According to DFT-r2SCAN, tetragonal Ca2 Co1 Cu3 Ge4 in P4̄m2 has a largest sphere-integrated spin magnetic moment of 1.69 Bohr magnetons.
At the DFT-r2SCAN level, SrAg2TeO6 in P21/c shows a largest sphere-integrated spin magnetic moment of 0.29 Bohr magnetons.
At the DFT-r2SCAN level, cubic La4 O19 Re6 in I23 shows a largest sphere-integrated spin magnetic moment of 0.37 Bohr magnetons and a total energy of the lowest non-AM ordering minus that of the lowest AM ordering of -1.0 meV per magnetic atom.
At the DFT-r2SCAN level, tetragonal Fe1 La2 N1 Zn1 in P4/mmm shows a largest sphere-integrated spin magnetic moment of 2.22 Bohr magnetons.
At the r²SCAN+U+rVV10 level, trigonal Cl6 Pb1 V2 in P3̄1m shows a largest sphere-integrated spin magnetic moment of 2.47 Bohr magnetons.
At the DFT-r2SCAN level, orthorhombic Ca1 Fe1 N4 Zr2 in Cmcm shows a largest sphere-integrated spin magnetic moment of 2.77 Bohr magnetons.
At the DFT-r2SCAN level, tetragonal ordered MnCoIrGa₀.₅Al₀.₅ in P4̄m2 shows a largest sphere-integrated spin magnetic moment of 3.61 Bohr magnetons.
According to DFT-r2SCAN, orthorhombic Mn1 N2 Zr4 in Cmcm has a largest sphere-integrated spin magnetic moment of 3.07 Bohr magnetons.
According to DFT-r2SCAN, monoclinic As1 Co1 Ti2 in P2₁/m has a largest sphere-integrated spin magnetic moment of 0.39 Bohr magnetons.
According to DFT-r2SCAN, tetragonal Mn1 Rh2 Si1 in P4/mmm has a largest sphere-integrated spin magnetic moment of 4.06 Bohr magnetons.
According to r²SCAN+U, Pb4Fe3O8Cl in P4/mmm has a largest sphere-integrated spin magnetic moment of 3.88 Bohr magnetons. In experiments on it, the ordered moment is 3.94 μB (for Fe, at 10 K, by neutron diffraction, on a powder).
At the DFT-r2SCAN level, monoclinic Mn1 Rh6 Ti5 in P2/m shows a largest sphere-integrated spin magnetic moment of 4.01 Bohr magnetons.
According to r²SCAN+U, triclinic Mg3 O24 P6 V4 in P1̄ has a largest sphere-integrated spin magnetic moment of 1.51 Bohr magnetons.
At the r²SCAN+rVV10 level, Ba3MnPaS6 in R-3c shows a largest sphere-integrated spin magnetic moment of 4.31 Bohr magnetons and a total energy of the lowest non-AM ordering minus that of the lowest AM ordering of -6.0 meV per magnetic atom.
At the DFT-r2SCAN level, tetragonal As2 Ir1 Mn1 Sr1 in I4̄m2 shows a largest sphere-integrated spin magnetic moment of 3.55 Bohr magnetons.
According to r²SCAN+rVV10, rhombohedral Li4 Te8 U1 Y3 in R3̄m has a largest sphere-integrated spin magnetic moment of 2.77 Bohr magnetons.